Simulation summary

[GGA-PBE] trigonal B2NP in P3m1, no. 156, +1.5% biaxial strain in the (0001) plane (remark: doubtful): average electron effective mass = 0.43 mₑ
[r2SCAN+rVV10] trigonal Zr2MgI4Cl2 in P-3m1, no. 164: mean atomic volume = 28 A^3/atom
[HSE06] tetragonal NbCu3Se4 in I-42m, no. 121: theoretical band-gap energy = 1.5 eV [experimental value: NbCu3Se4 (P-43m): optical gap 2.17 eV (from a Tauc plot for direct transitions, at an unstated temperature, by diffuse reflectance, on a powder)]
[GGA-PBEsol] rhombohedral Al2PN in R3m, no. 160 (remark: without LO-TO splitting): maximum zone-center phonon frequency (no LO-TO splitting) = 640 1/cm